[GFN1-xTB (tight binding)] Ge5Si7C4 (Pm, no. 6): density of states within about 0.4 eV of the Fermi level = 0.081 states/eV per atom
[r2SCAN+rVV10 with HSE06 band edges] PbO on BiOBr (remark: this method failed a lab check: barrier for holes): hole barrier from the lower sheet into the upper = -2.50 eV
[DFT-r2SCAN] Ba4PdZn (C2/c, no. 15): states at the Fermi level per eV per atom of its element (Ba 5d) = 0.81, states at the Fermi level per eV per atom of its element (Pd 4d) = 0.054, states at the Fermi level per eV per atom of its element (Zn 3d) = 0.004
[DFT-r2SCAN] Y10NiAl3 (P63/mmc, no. 194): electrons per atom (filled shells, Y 4d) = 2.0, band centre from the Fermi level (filled shells, Y 4d) = -1.26 eV, electrons per atom (filled shells, Ni 3d) = 8.8, band centre from the Fermi level (filled shells, Ni 3d) = -2.22 eV, electrons per atom (filled shells, Al 3p) = 2.5, band centre from the Fermi level (filled shells, Al 3p) = -1.75 eV
[DFT-r2SCAN] PdTe (Imm2, no. 44): states at Fermi level with spin-orbit coupling = 0.57 per eV per atom
[r2SCAN+rVV10] AgBS2 (C2/c): electron density of states mass = 1.1 m_e, effective density of conduction states at 300 K = 2.7e+19 per cm³, distance to the next conduction band = 0.73 eV, hole mass = 0.70 m_e, hole density of states mass = 1.3 m_e, effective density of valence states at 300 K = 3.6e+19 per cm³
[DFT-HSE06] Mg4Sn2S3Se3 (Cm, no. 8): volume = 21.6 Å³/atom
[DFT-r2SCAN] KBaLaWO6 (F-43m, no. 216): lattice constant a = 8.596 Å, density = 6.224 g/cm³, mean distance to the nearest neighbour = 2.198 Å
[DFT-r2SCAN] NbSiAs (P4/nmm, no. 129), Se as a dilute alloying solute (remark: it replaces As): heat of solution at saturation = 0.35 eV, change of volume = 1.9 Å³ per solute atom
[DFT-r2SCAN] Hf3Ti3Al2 (Pmmm, no. 47): elastic constant (C11) = 153 GPa, elastic constant (C12) = 73.6 GPa, elastic constant (C13) = 77.9 GPa, elastic constant (C22) = 156 GPa, elastic constant (C23) = 83.8 GPa, elastic constant (C33) = 159 GPa
[DFT-r2SCAN] MgCd (Pmma), (100) surface, ending in MgCd over MgCd: work function = 4.01 eV
[DFT-r2SCAN] zircon-type HfSiO4, vacancy–Si complex (Va_O–Si_Hf): metastable transition level above valence band (+2/+1) = 2.87 eV, metastable transition level above valence band (+1/0) = 2.88 eV
[HSE06 with spin–orbit coupling] Rb2SnI6 (Fm-3m, no. 225), hole transport: highest power factor over relaxation time (300 K) = 8.4 ×10¹⁰ W/(m K² s), highest power factor over relaxation time (600 K) = 23 ×10¹⁰ W/(m K² s), highest power factor over relaxation time (900 K) = 33 ×10¹⁰ W/(m K² s)
[DFT-r2SCAN] Mg2Rh2Al(001) slab (I4/mmm, no. 139): surface energy = 0.54 J/m2
[HSE06 with spin–orbit coupling] Cs3AlGe2O7 (C2/c), electrons: highest power factor over relaxation time (300 K) = 2.6 ×10¹⁰ W/(m K² s), highest power factor over relaxation time (600 K) = 7.3 ×10¹⁰ W/(m K² s), highest power factor over relaxation time (900 K) = 13 ×10¹⁰ W/(m K² s)
[r2SCAN with HSE06 band edges] CaMg(AsO4)F (C2/c, no. 15), vacant As site, in the growth limit that most favours this defect: formation energy with Fermi level at valence band top (charge +2) = 1.06 eV, formation energy with Fermi level at valence band top (charge +1) = 3.23 eV, formation energy with Fermi level at valence band top (charge 0) = 6.23 eV, formation energy with Fermi level at valence band top (charge -1) = 9.82 eV, formation energy with Fermi level at valence band top (charge -2) = 13.89 eV
[r2SCAN+rVV10] Pb7Bi (Fm-3m, no. 225): magnetic moment = 0.00 μB/atom
[DFT-HSE06] Sr2CoMoO6 (Fm-3m, no. 225): computed least direct gap = 2.49 eV
[r2SCAN+rVV10 with HSE06 band edges] TiRu(110)/GdTaO4(010) contact (remark: this method failed a lab check: a barrier's change between two metals on one substrate; 4f levels left out): electron barrier = 0.92 eV, hole barrier = 4.68 eV
[DFT-r2SCAN] TbGa3 (P63/mmc, no. 194): plasma energy = 4.6 eV, root mean square Fermi speed = 0.79 ×10⁶ m/s, states of both spins at Fermi level = 0.24 per eV per atom, electron phonon coupling lambda = 0.35, transport electron phonon coupling = 0.36, phonon energy below which half of the transport coupling lies = 15 meV
[r2SCAN+D3(BJ)] Sb2S3 (P21/m, no. 11): volume = 25.0 Å³/atom [measured: Sb2S3 (Pnma): volume = 24.30 Å³/atom (diffraction)]
[DFT-r2SCAN] ScMg2Au (F-43m): volume = 19.1 Å³/atom
[r2SCAN with HSE06 band edges] Re3Bi in contact with amorphous ZrO2 (remark: a learned potential made the glass; doubtful): hole barrier = 3.483 eV
[DFT-r2SCAN] Zr2Se (P63/mmc): unscreened plasma energy of free electrons = 1.85 eV, least unscreened plasma energy over polarisations = 1.53 eV, lowest plasmon = 9.19 eV, sunlight absorbed by an opaque piece = 52 %, daylight through a 10 nm film = 23 %, width of hyperbolic range = 0.00 eV
[r2SCAN+rVV10] RbLuO2(10-14)/Sr2ZnN2(110) stack: work of separation = 0.58 J/m², shortest distance across = 2.51 Å, interface dipole = -1.04 eV
[DFT-r2SCAN] PtGeSe (Pca21, no. 29) (remark: signs depend on the cell's orientation): second-harmonic coefficient (d33) = 115 pm/V, second-harmonic coefficient (d31) = -35.9 pm/V, second-harmonic coefficient (d32) = 16.5 pm/V
[DFT-r2SCAN] Sc3CS2 (Immm, no. 71): magnetic moment = 0.00 μB/atom
[HSE06 with spin–orbit coupling] AuInS (P21/c, no. 14), hole transport: Seebeck coefficient at 900 K (doping 1e+18 per cm³) = 696 μV/K, Seebeck coefficient at 900 K (doping 1e+19 per cm³) = 500 μV/K, Seebeck coefficient at 900 K (doping 1e+20 per cm³) = 306 μV/K, Seebeck coefficient at 900 K (doping 1e+21 per cm³) = 131 μV/K
[DFT-HSE06] Ba3BiN (R-3m): computed band gap = 1.37 eV
[DFT-r2SCAN] Mg14ZnBi (Amm2, no. 38): states at the Fermi level = 0.37 per eV per atom
[DFT-HSE06] BaCaGeS4 (P21/m): computed band gap = 3.44 eV
[HISS] PdAu3 (P63/mmc, no. 194), Li substituting for Pd, 1 out of 6: density of states within about 0.4 eV of the Fermi level = 0.228 states/eV per atom